Calculated properties

Q: What does MACE-MPA-0 (machine-learned potential) give for SnAgRhHf (F-43m, #216)?
A: The energy of formation is -0.4 eV per atom.

Task: estimate the WC result for BaPt5 (P6/mmm).
Answer: energy of formation -0.5 eV per atom

Task: estimate the SevenNet-l3i5 (machine-learned potential) result for AlIn4As4Sb (Imm2, #44).
Answer: energy of formation -0.2 eV per atom

Q: What does DFT (PBEsol) give for Cd3BaSe4 (P63/mmc, #194)?
A: The energy of formation is -0.8 eV per atom.

Task: estimate the WC result for Al2ZnMgSr (I-4m2, #119).
Answer: energy of formation -0.2 eV per atom

Q: What does B3LYP give for NiYC2 (Amm2, #38)?
A: The energy of formation is -0.4 eV per atom.

Task: estimate the HSE06 hybrid DFT result for In3BNP3 (Cm, #8).
Answer: energy of formation 0.0 eV per atom

Q: What does r2SCAN meta-GGA give for NaTaSi2O7 (Pc)?
A: The energy of formation is -3.0 eV per atom.

Task: estimate the r2SCAN+rVV10 result for LuLi3I6 (C2, #5).
Answer: energy of formation -1.4 eV per atom

Task: estimate the r2SCAN meta-GGA result for Co4Zr3As4 (Pm, #6).
Answer: energy of formation -0.7 eV per atom

Task: estimate the r2SCAN meta-GGA result for TmFe4Ge2 (P42/mnm).
Answer: energy of formation -0.3 eV per atom

Task: estimate the MACE-MPA-0 (machine-learned potential) result for Ti5Ta4Co (P4/mmm).
Answer: energy of formation 0.0 eV per atom

Task: estimate the r2SCAN meta-GGA result for ZnFeZr (Imma, #74).
Answer: energy of formation -0.2 eV per atom

Task: estimate the SevenNet-0 (machine-learned potential) result for MgCa2Te3 (Immm, #71).
Answer: energy of formation -1.4 eV per atom

Task: estimate the WC result for In3Ga5As8 (R3m) (R3m order with 12% unlike pairs) (remark: doubtful: it includes the strain energy of another functional's geometry).
Answer: energy of formation -0.3 eV per atom

Task: estimate the r2SCAN meta-GGA result for Co2O5P (P4122, #91).
Answer: energy of formation -1.8 eV per atom

Q: What does r2SCAN meta-GGA give for Al5Cu2Ni2Ru (P4mm, #99)?
A: The energy of formation is -0.5 eV per atom.

Task: estimate the r2SCAN+rVV10 result for C4H10Cl2GaN (P21/c, #14).
Answer: energy of formation -0.4 eV per atom

Q: What does r2SCAN+rVV10 give for C13H11AgClN3 (P-1, #2)?
A: The energy of formation is 0.0 eV per atom.

Q: What does HSE06 hybrid DFT give for Sc2SiSe (R-3m)?
A: The energy of formation is -1.3 eV per atom.

Task: estimate the r2SCAN+SOC result for LaHfIr2 (P4/mmm) (remark: doubtful: it includes the strain energy of another functional's geometry).
Answer: energy of formation -0.9 eV per atom

Q: What does r2SCAN meta-GGA give for Ba6AgAu2 (Pnnm)?
A: The energy of formation is -0.4 eV per atom.

Task: estimate the HSE06 hybrid DFT result for γ-caesium lead triiodide.
Answer: energy of formation -1.1 eV per atom
In the lab, it shows a formation enthalpy of -538.9 kJ/mol (solution calorimetry in DMSO).

Q: What does r2SCAN meta-GGA give for Y5Cu2Au (I4/mcm)?
A: The energy of formation is -0.3 eV per atom.